## Rh3SmB (Pm-3m, no. 221)
r2SCAN results
permittivity at 633 nm (ε1): 14
permittivity at 633 nm (ε2): 28

## HfYSbO6 (P-31c, no. 163)
r2SCAN results
energy above hull: 72 meV/atom
cohesive energy: 6.29 eV/atom
density: 6.77 g/cm³
formation energy with spin-orbit coupling: -2.943 eV/atom

## ZrIBr (Pnnm, no. 58), temperature: 300
r²SCAN+rVV10 results
lattice thermal conductivity along c at 300 K by the Boltzmann equation in r2SCAN: 12.98 W/(m K)

## MoV9 (C2/m, no. 12)
r2SCAN results
mean Bader basin volume (V): 13.0 Å³
mean Bader basin volume (Mo): 19.5 Å³

## strontium diazenide (I4/mmm, no. 139)
r2SCAN results
thermal expansion at 300 K (a): 22.0 ppm/K
thermal expansion at 300 K (b): 22.0 ppm/K
thermal expansion at 300 K (c): 9.5 ppm/K

## Zr3PbO7 (P21/m, no. 11)
r²SCAN shifted to the HSE06 gap results
refractive index at long wavelengths: 2.09
electronic permittivity: 4.35
refractive index at 589 nm: 2.14
birefringence at long wavelengths: 0.020
birefringence at 589 nm: 0.026
Abbe number: 29

## C24H24BN (I-42m, no. 121)
r²SCAN+rVV10 results
energy above hull: 188 meV/atom
cohesive energy: 5.07 eV/atom
density: 1.15 g/cm³

## Li3AlH6 (R-3)
r²SCAN shifted to the HSE06 gap results
refractive index at 589 nm (across c): 1.88
refractive index at 589 nm (along c): 1.86

## Rb2HgNiF6 (Fm-3m)
r²SCAN+U results
energy above hull: 0.0 meV/atom
density: 5.71 g/cm³
formation energy with spin-orbit coupling: -2.416 eV/atom

## MoBe22 (Fd-3m)
r2SCAN results
states at the Fermi level: 0.15 per eV per atom

## LiKTe (P63/mmc, no. 194)
PBEsol results
volume: 30.3 Å³/atom
measured: LiKTe (P4/nmm): volume = 30.12 Å³/atom (diffraction)

## Rh2BaSi2 (Fddd, no. 70)
r2SCAN results
absorption of a small sphere in water (400 to 700 nm): 23 μm²/μm³
absorption of a small sphere in water (700 to 1350 nm): 8.8 μm²/μm³